DFT-PBE run on SrPb (Cmcm) finished: net magnetization = 0.0 Bohr magnetons per atom
optB86b-vdW run on PbS2O6F2 (P-3) finished: volume per atom = 15 A^3/atom
DFT-PBEsol run on In3NP2 (P3m1) finished: elastic stiffness c44 = 28.02 GPa, polycrystalline Poisson's ratio ν (Hill average) = 0.323, calculated Vickers hardness (empirical relation) = 4.682 GPa, longitudinal wave velocity of the polycrystalline aggregate = 4.722 km/s, v_t (polycrystal) = 2.416 km/s, Debye temperature derived from elastic moduli = 288.0 K
r2SCAN with independent particles and HSE06's gap, at 589 nm run on Hg3BO3 (R-3c) finished: refractive-index anisotropy Δn at 589 nm (when below the direct energy gap) = 0.444, index of refraction at λ = 589 nm (if hν is below the direct bandgap) = 2.27
PET-OMAD-S (machine-learned potential) run on YTaO4 (I41/amd) finished: arithmetic mean of the Voigt and Reuss shear moduli = 41.57 GPa, VRH Young's modulus = 113.0 GPa, elastic stiffness c11 = 243.1 GPa, elastic stiffness c12 = 64.95 GPa, elastic stiffness c13 = 85.55 GPa, elastic stiffness c33 = 252.2 GPa; vs experiment: YTaO4 (P2/c): Young's modulus = 182 GPa (film, nanoindentation)
r2SCAN+rVV10 run on 1T-Lu2CCl2 finished: mass density = 7.16 g/cc, energy relative to competing phases = -50 meV atom⁻¹, cohesive energy of the solid = 5.78 eV atom⁻¹
HSE06+D3 run on ZrSe4 (Cmmm) finished: mass density = 6.26 g/cc, energy relative to competing phases = 468 meV atom⁻¹
DFT-r2SCAN run on KGa3 (I-4m2) finished: net magnetization = 0.0 Bohr magnetons per atom
DFT-r2SCAN run on Na3Mn2NiP3 (Cmme) finished: net magnetization = 0.0 Bohr magnetons per atom
DFT-HSE06 run on Sr2GaPaO6 (P21/c) finished: theoretical energy band gap = 5.2 eV
DFT-PBEsol run on Cu, +2% uniaxial strain along [111] finished: lattice constant a = 3.574 Å, mass density = 9.246 g/cc, ⟨d_NN⟩ = 2.506 Å, shortest bond length from Cu to its first coordination sphere = 2.506 Å, distance from copper to the furthest atom in its first coordination sphere = 2.549 Å, mean transverse strain ε_trans = -0.520 %; vs experiment: unstrained Cu (Fm-3m): density = 8900 kg/m³, or 8.9 g/cm³ (300 K); unstrained Cu (fcc, Fm-3m): a = 3.61 Å (298 K)
PET-OMAD-S (machine-learned potential) run on CsRb2I3 (P-3m1) finished: formation energy from the elements = -1.6 eV atom⁻¹